Compound  Space group  Case  Method  Mean atomic volume [Å³ per atom]  observed
Ba2O13Zr6  C2/m  -  DFT-r2SCAN  15.2  -
LiNa2S4Ta  P-42m  +2% uniaxial strain along [100]  DFT-PBEsol  36.2  -
K2SI3Br3  Fmm2  -  PET-OMat-S (machine-learned potential)  36.7  -
CoInNbNi  F-43m  -  DFT-r2SCAN  14.6  -
Li3SrP2  C2/m  -  DFT-r2SCAN  18.3  -
GePd2Pt2Si  P3m1  2 + 2 superlattice  DFT-PBEsol  15.2  -
TiSe  P21/m  -  r2SCAN+rVV10  18.5  TiSe (P63/mmc): volume 17.06 Å³/atom (diffraction)
GaIn3SSe2Te  Cm  Cm order with 0% unlike pairs  r2SCAN+D3(BJ)  29.6  -